Calculated properties

At the r2SCAN+rVV10 with HSE06 band edges level, orthorhombic Ba₂ZnSb₂(110)/InSe(0001) (P-6m2) shows a barrier height for holes going from the film to the substrate of 1.37 eV and a barrier height for electrons going from the substrate to the film of 0.886 eV.
According to HSE06 hybrid DFT, O on P's site next to Zn on Ga's site in zinc-blende GaP (space group F-43m) (remark: shallow levels aren't counted) has a maximum stable charge of 0 e and a lowest stable charge state q_min of -2 e.
According to DD-RSH-CAM, interstitial H in InSiSe3 (space group C2/m) has a (+/−) CTL above the VBM of 0.87 eV and a (+/−) CTL below the CBM of 0.57 eV.
According to DFT (PBEsol), ZrNi6Al (space group P4/mmm) (-3% biaxial strain in the (110) plane) has a cell volume per atom of 11.4 Å^3/atom.
At the r2SCAN+SOC level, n-type carriers in PbZr₃O₄F₆ (space group Fm-3m, cubic) shows a Seebeck coefficient α for a doping density of 1e+18/cm³ at 600 K of -717 μV K⁻¹, a Seebeck coefficient α for a doping density of 1e+19/cm³ at 600 K of -519 μV K⁻¹, a Seebeck coefficient α for a doping density of 1e+20/cm³ at 600 K of -321 μV K⁻¹ and a Seebeck coefficient α for a doping density of 1e+21/cm³ at 600 K of -121 μV K⁻¹.
According to HSE06+BSE, θ-Al2O3 (space group C2/m) (+2.4% uniaxial strain along [100]) has a binding energy of the lowest zero-momentum exciton of 0.555 eV, a photon energy of the first optically allowed exciton resonance of 6.192 eV and a n(589 nm) with excitonic effects of 1.772. Experimentally, unstrained Al2O3 (R-3c) has an exciton binding of 0.13 eV (from a model of the critical points, by vacuum ultraviolet spectroscopy). Experimentally, unstrained Al2O3 (phase not stated) has a refractive index of 1.77 (approximate).
At the r2SCAN+U level, ZnTiW(PO₄)₃ (space group R3c, rhombohedral) shows a site-projected magnetic moment of Ti of 0.10 Bohr magnetons and a site-projected magnetic moment of W of 1.38 Bohr magnetons.
According to r2SCAN meta-GGA, Na3Ca2ZrO6 (space group C2/m) has an unscreened plasma frequency of 1.04 eV, a r.m.s. Fermi speed of 1.02 ×10⁵ m/s, a figure of merit ρ_0λ of 50.4 ×10⁻¹⁶ Ω m², a minimum plasma frequency of 0.82 eV, a max. plasma freq. of 1.15 eV and a product of bulk resistivity and mean free path (ρ_0λ) along the optimal axis of 42.5 ×10⁻¹⁶ Ω m².
According to DFT (PBEsol), Ba₂ZnS₃ (space group Pnma, orthorhombic) (biaxially strained by -0.8% in the (001) plane) has a harmonic mean of the directional hole effective masses of 0.680 m_0, an E(ε) − E(0) of 0.883 meV per atom and an average in-plane stress (tensile positive) of -0.696 GPa.
According to rev-vdW-DF2, a sheet of InSiS3 (space group P-31m) (1 layer) has a surface ionization potential of 6.55 eV.
At the r2SCAN+rVV10 with HSE06 band edges level, cubic NaF(100)/rhombohedral CdCl₂(0001) shows a barrier height for holes going from the film to the substrate of 0.125 eV and a barrier height for electrons going from the substrate to the film of 4.10 eV.
At the HSE06 hybrid DFT level, ordered Mg₀.₂₅Hg₀.₇₅Se₀.₇₅Te₀.₂₅ (space group Amm2, orthorhombic) shows a m_e* of 0.05 m_0.
At the HSE06 hybrid DFT level, CCl₄-III shows a calculated direct band gap of 5.95 eV and a calculated E_gap with SO coupling of 5.88 eV.
According to r2SCAN meta-GGA, O_{F} (next to 1 Zn) in Fr₂ZnF₄ (space group I4/mmm, tetragonal) (1/20 substitution) has a substitutional energy of 4.27 eV.
According to rVV10, Mg₂MnCl₆ (space group C2/m, monoclinic) has a cell volume per atom of 22.5 Å^3/atom.
According to r2SCAN meta-GGA, SrMg₂PtSn (space group I4mm, tetragonal) has a N(E_F) with SOC of 0.51 per eV per atom.
At the r2SCAN meta-GGA level, Pd₂Au₈Sn (space group C2/m, monoclinic) shows a lightness (L*) of 83, an a* coordinate in CIELAB color space of 0.00, a b* of 7 and a CIE 1976 a,b chroma of 7.
According to HSE06 hybrid DFT, Rb₂Pm₂NpS₆ (space group C2/m, monoclinic) (remark: 4f levels left out) has a calculated direct band gap of 2.92 eV.
At the r2SCAN with HSE06 band edges level, Cu_{Y} in YCuS₂ (space group Pnma, orthorhombic) (defect formation energy minimized over growth conditions) shows a formation energy (charge -2, Fermi level at VBM) of 2.96 eV.
According to r2SCAN meta-GGA, YPt2ZnGa (space group I-4m2) has a formation energy from the elements of -0.95 eV/atom.
At the r2SCAN meta-GGA level, Mg₂Pd₈Pt₃ (space group P-1, triclinic) shows a cell volume per atom of 15.1 Å^3/atom.
At the r2SCAN meta-GGA level, Er₂Ni₂Pb (space group Cmmm, orthorhombic) shows an absorptive part of the interband relative permittivity at 3 eV of 15 and an absorptive part of the interband relative permittivity at 5 eV of 7.0.
At the r2SCAN meta-GGA level, HfSi₂O₆ (space group C2/c, monoclinic) shows a percent a-axis strain at 1% volumetric strain of 0.37, a relative change in lattice constant b (%) for a volume expansion of 1% of 0.25 and a percent expansion of the c axis for 1% volume expansion of 0.34.
According to SevenNet-0 (machine-learned potential), Ti₂CoPb (space group F-43m, cubic) has a lowest optical phonon frequency at Γ (imaginary shown as negative) of 77.78 cm^-1.